DFT results

rhombohedral cerium(III) oxyfluoride by r²SCAN+U => energy above the convex hull 0.0 meV/atom, ρ 6.27 g/cc
Y3TeS2 (#164) by r²SCAN+SOC => volume per atom 24 Å³ per atom
intermetallic Fe2CoSn3 (#65), (110) slab by r2SCAN => surface formation energy 0.9 J/m2
GdSi2–Si(100) interface, with Sr segregation by r²SCAN with HSE06 band edges (remark: this method failed its lab check; 4f levels left out) => ΦBn 0.48 eV, ΦBp 0.64 eV
Hf5Sn2 (R-3m), (11-20) surface by r2SCAN => surface formation energy 1.4 J/m2
intermetallic Ta3Mg (#123), in the Ta3In lattice by r2SCAN => lowest zone-centre optic mode frequency (negative when imaginary) 101.2 cm⁻¹
K2TaNbO6 (potassium tantalum niobium oxide) (#8), +2% uniaxial strain parallel to [001] by PET-OMAD-S (machine-learned potential) (remark: doubtful) => energy relative to the unstrained structure 1.887 meV/atom, uniaxial stress (+ tensile, − compressive) 2.106 GPa
SrPtTe (I41md) by r2SCAN (remark: without LO-TO splitting) => ω_max(Γ) 175 cm⁻¹
GaAl2N3 (gallium aluminum nitride) (#129), biaxial ε∥ = +2.4%, (110) plane by r2SCAN => a 2.906 angstrom, c-axis lattice parameter 12.63 angstrom, ρ 5.163 g/cc, average distance from each atom to its closest neighbor 2.011 angstrom, d_min(Al–first shell) 2.010 angstrom, longest Al–neighbour distance in the first coordination sphere 2.119 angstrom
TiOF2 (P4/mmm) by HSE06 => calculated direct band gap 3.84 eV, calculated fundamental gap including spin–orbit effects 3.83 eV [experiment: TiOF2 (cubic, Pm-3m): band gap = 2.97 eV (powder, UV-Vis diffuse reflectance)]
EuAmV2O8 (I-4m2) by r2SCAN => volume per atom 14 Å³ per atom
Zn2InSbO6 (#146) by r2SCAN => ε(0) 16
Fe4P2O11 (#2) by r2SCAN (remark: not the ground state) => largest on-site spin moment 4.187 μ_B
Gd3ScO6 (gadolinium scandium oxide) (#148) by r2SCAN => volume per atom 15 Å³ per atom
V12WSn3 (Pmmm) by r2SCAN => largest sphere-integrated spin magnetisation 0.93 μ_B
ZrSiO4 (zirconium orthosilicate) (#141) by DD-r²SCANH with spin-orbit coupling => calculated band-gap energy 7.8 eV [experiment: band gap = 7.1 eV (estimate from synchrotron-excited luminescence spectra)]
intermetallic ThMoSn2 (#62), (010) slab by r²SCAN+rVV10 => surface formation energy 1.0 J/m2
CrV5F24 (chromium vanadium fluoride) (#3) by r²SCAN+rVV10 (remark: the magnetic order is undecided) => largest atomic magnetic moment 2.37 μ_B, net magnetization 0.00 T, ferromagnetic stabilization energy relative to the lowest competing magnetic order -7 meV per magnetic atom
MnTe2 (manganese ditelluride) (#164), Ti on the Mn site, substitution level 1/9 by HSE03 => largest on-site spin moment 4.089 μ_B
Sr2SH2 (P-3m1) by HSE06 (remark: doubtful: two programs disagree under PBEsol) => calculated band-gap energy 2.8 eV
Hf2ON2 (#1) by HSE06 => calculated direct band gap 3.11 eV, calculated fundamental gap including spin–orbit effects 3.02 eV, calculated min. direct gap (incl. SOC) 3.11 eV
Rb3Ag2NiCl8 (rubidium silver nickel chloride) (#164) by HSE06 => calculated spin-resolved band gap (one channel) 3.41 eV
LaRhIrSi2 (lanthanum rhodium iridium silicide) (#119) by r2SCAN (remark: metallic, and in good metals electrons carry most of the heat) => Pugh's ratio B/G 1.48, longitudinal wave velocity 5.42 km s⁻¹, sound velocity vT (shear mode) 3.23 km s⁻¹, average elastic wave velocity vm 3.58 km s⁻¹, Debye temperature 409 K, lower limit of lattice thermal conductivity 0.98 W m⁻¹ K⁻¹
Sc2Hf3Ir3Cu2Sn2Sb3 (#156) by r2SCAN => E_f -0.8 eV per atom